ordered Ba0.25Sr0.75O (space group Cmmm), Vac_Ba center
functional: r²SCAN with HSE06 band edges
remark: further charges may be stable
emission width at 300 K (electron capture at charge -1): 0.52 eV

BiAsN (space group Cm)
functional: r²SCAN+rVV10 shifted to the HSE06 gap
computed onset above band gap: 0.80 eV
onset of direct absorption at 10 per μm: 1.60 eV
direct absorption at 589 nm: 18 per μm
efficiency of an ideal solar cell 0.5 μm thick by direct absorption: 11.3 %

InLa (space group Cmcm)
functional: DFT-r2SCAN
colour CIELAB (L*): 81
colour CIELAB (a*): 0.00
colour CIELAB (b*): 2
colour CIELAB (C*): 2

RhRb2Te3O12 (space group R-3m)
functional: DFT-r2SCAN
largest spin moment within a sphere: 0.50 μB

NiErBC (space group P4/nmm)
functional: r²SCAN+SOC
remark: The undoped crystal's own electrons and holes change the coefficient by 10 μV/K or more up to 10²¹ per cm³ at 300 K, up to 10²¹ at 600 K and up to 10²¹ at 900 K, and the second set's often at heavier doping and lower temperature too. Those values, of which some even have their sign reversed, hang on the overlap, and on giving electrons and holes the same relaxation time. r2SCAN can close a real gap
undoped carriers of each sign (300 K): 2.2e+21 per cm³
undoped carriers of each sign (600 K): 2.3e+21 per cm³
undoped carriers of each sign (900 K): 2.3e+21 per cm³

CeNa2GeTe4 (space group P2/m)
functional: r²SCAN+rVV10
distance to the next valence band: 0.42 eV

RbCaFe2Cl8 (space group C2/m)
functional: r²SCAN+U+rVV10
net moment: 0.75 μB/atom

Ni2HoSi2 (space group I4/mmm)
functional: DFT-r2SCAN
remark: 4f levels left out
computed band gap: 0.00 eV

melilite-type MgSr2Ge2O7, CB electrons
functional: r²SCAN+SOC
highest power factor over relaxation time (300 K): 2.7 ×10¹⁰ W/(m K² s)
highest power factor over relaxation time (600 K): 7.4 ×10¹⁰ W/(m K² s)
highest power factor over relaxation time (900 K): 14 ×10¹⁰ W/(m K² s)

Rh4Ti (space group I4/m)
functional: LAK
density of states within about 0.2 eV of the Fermi level: 0.684 states/eV per atom

Mn4Fe4Co (space group I4/mmm)
functional: PBEsol+DMFT
largest lasting moment of a d shell in the paramagnet: 1.631 μB
largest instantaneous moment of a d shell: 2.520 μB

Cu5CaP2 (space group Immm)
functional: DFT-r2SCAN
resistivity times mean free path along worst axis: 15.9 ×10⁻¹⁶ Ω m²

Ni4TiZrHfAs4 (space group Pm)
functional: DFT-r2SCAN
quadrupole coupling size (Zr): 25.5 MHz
highest NQR line (Zr): 6.77 MHz
field gradient Vzz (Ti): -1.92 ×10²¹ V/m²
field gradient's asymmetry (Ti): 0.86
quadrupole coupling size (Ti): 11.4 MHz
highest NQR line (Ti): 2.26 MHz

PtCa3Sr (space group Pmn2_1)
functional: r²SCAN+rVV10
volume: 37.9 Å³/atom

Al5P2As2Sb (space group R3m)
functional: PBE0
computed smallest direct gap: 2.164 eV

GaZn2IrSr (space group P4/mmm)
functional: DFT-r2SCAN
states at the Fermi level: 0.36 per eV per atom

W3Ti (space group P4/mmm)
functional: DFT-PBEsol
volume: 15.5 Å³/atom

VCu2 (space group I4/mmm)
functional: DFT-r2SCAN
states at the Fermi level: 0.63 per eV per atom

Zr6IrBi2 (space group P-62m)
functional: DFT-r2SCAN
colour CIELAB (L*): 78
colour CIELAB (a*): -1
colour CIELAB (b*): 5
colour CIELAB (C*): 6

GeSe2O6 (space group Pa-3), Mn_Ge center, growth conditions giving the lowest defect formation energy
functional: r²SCAN with HSE06 band edges
remark: further charges may be stable
formation energy with Fermi level at valence band top (charge -1): 3.51 eV
formation energy with Fermi level at valence band top (charge -2): 8.03 eV

CuTiF6 (space group P-1)
functional: DFT-HSE06
computed least direct gap: 4.57 eV

Mn2EuAs2 (space group P-3m1), (10-12) slab, Mn termination above As, As, Mn and Eu and, on the other side, Eu termination above Mn
functional: DFT-r2SCAN
mean surface energy: 0.97 J/m²
mean tensile surface stress averaged over directions: 0.4 N/m

ordered In0.25Ga0.75 (space group Fm-3m)
functional: DFT-r2SCAN
reflectance (450 nm): 94 %
reflectance (550 nm): 94 %
reflectance (633 nm): 94 %
reflectance (650 nm): 94 %

amorphous TiO2-ZrO2 (molar ratio 60:40)
functional: r²SCAN+rVV10
remark: a learned potential made the glass
harmonic heat capacity (100 K): 0.203 J/(g K)
harmonic heat capacity (150 K): 0.332 J/(g K)
harmonic heat capacity (200 K): 0.434 J/(g K)
harmonic heat capacity (250 K): 0.511 J/(g K)
harmonic heat capacity (300 K): 0.567 J/(g K)
harmonic heat capacity (400 K): 0.639 J/(g K)

Al4Ni3Ag (space group Cmmm)
functional: DFT-PBEsol
elastic Debye temperature: 432.9 K

InAsO4·H2O (space group P-1)
functional: DFT-r2SCAN
gap slope with pressure: 31.8 meV/GPa
computed gap slope with log volume: -1.54 eV
computed least direct gap slope with log volume: -1.37 eV
hydrostatic bulk modulus: 48.6 GPa

V2O5 (space group Pmmn)
functional: DFT-HSE06
remark: without LO-TO splitting
top optical phonon: 1138 cm-1
expt.: highest zone-centre phonon 992 cm⁻¹ (Raman spectroscopy)

Ti4Nb2Sn3C3 (space group C2/c)
functional: DFT-r2SCAN
field gradient Vzz (Nb): 3.12 ×10²¹ V/m²
field gradient's asymmetry (Nb): 0.29
quadrupole coupling size (Nb): 24.1 MHz
highest NQR line (Nb): 4.00 MHz

SrAu2SnS4 (space group I222)
functional: PET-OMat-S+D3(BJ) (machine-learned potential)
volume: 24.6 Å³/atom

Ag2Hf2N (space group R-3m)
functional: DFT-r2SCAN
net moment: 0.00 μB/atom

GaAl2P2N (space group Imm2)
functional: GW (G0W0@r²SCAN)
computed smallest direct gap: 1.890 eV

SrPtCu4 (space group P-6m2)
functional: PET-OMAD-S (machine-learned potential)
remark: without LO-TO splitting
top optical phonon: 234 cm-1